Simulation summary

Calculations on LaCu2O4 (I41/a, No. 88) with HSE06 yield a maximum absolute site-projected moment within Cu spheres of 0.70 μ_B.
With r²SCAN, we obtain for MgHfCo4 (F-43m, No. 216) an electric field gradient (EFG) Vzz at magnesium nuclei of 0.00 ×10²¹ V/m², an electric field gradient (EFG) Vzz at hafnium nuclei of 0.00 ×10²¹ V/m², an electric field gradient (EFG) Vzz at cobalt nuclei of -3.36 ×10²¹ V/m², a quadrupole asymmetry parameter for cobalt of 0.00, a magnitude of e²qQ/h at the Co site of 34.2 MHz and a highest pure quadrupole resonance frequency of cobalt of 7.32 MHz.
Calculations on glaserite-type tripotassium sodium diselenate (P-3m1, No. 164) with HSE06 yield a computed bandgap of 5.96 eV.
With r2SCAN+rVV10, we obtain for CsNaLiP (R3m, No. 160) a convex hull distance ΔE_hull of 62 meV per atom, an atomisation energy per atom of 2.26 eV atom⁻¹ and a D_calc of 2.68 g/cm³.
Calculations on Ba2B4Se13 (P21/c, No. 14) with r²SCAN yield a mean atomic volume of 25.5 Å3/atom. Measurements on Ba2B4Se13 (P21/c) find a volume of 24.36 Å³/atom (diffraction).
Calculations on Fe2NiCuN (P4/mmm, No. 123) with r2SCAN + spin-orbit coupling yield a Cu orbital moment for magnetization along [110] of 0.010 μ_B and a N orbital moment for magnetization along [110] of 0.002 μ_B.
With r²SCAN, we obtain for the (010) surface of Cr2P5O16 (P2/c) (ending in 2 P over 4 O, from the bulk band edges) a surface electron affinity (EA) of 7.45 eV.
Calculations on Ag3Au2Ga3 (Cmcm, No. 63) with r²SCAN yield a reflectance at a wavelength of 450 nm of 68 %, a reflectance at a wavelength of 550 nm of 73 %, a reflectance at a wavelength of 633 nm of 76 % and a reflectance at a wavelength of 650 nm of 75 %.
Calculations on Ba3Sr3O2S4 (Cm, No. 8) with SevenNet-0 (machine-learned potential) yield an ω_max(Γ) of the simulation cell of 300.5 1/cm and a formation energy referenced to the P-3m1 phases of Ba3OS2 and Sr3OS2 of 17.18 meV per atom.
Calculations on Zr4AgAuN2 (Amm2, No. 38) with r²SCAN yield a density of states at the Fermi level of 0.29 per eV per atom.
With r2SCAN+U, we obtain for FeCrTeO6 (P42nm, No. 102) (remark: without LO-TO splitting) a highest-frequency Γ mode without LO–TO splitting of 776 1/cm.
With r2SCAN+rVV10, we obtain for LaCoB (P4/nmm, No. 129) an average La Bader charge of 0.99 e, an average Co Bader charge of -0.18 e and an average B Bader charge of -0.81 e.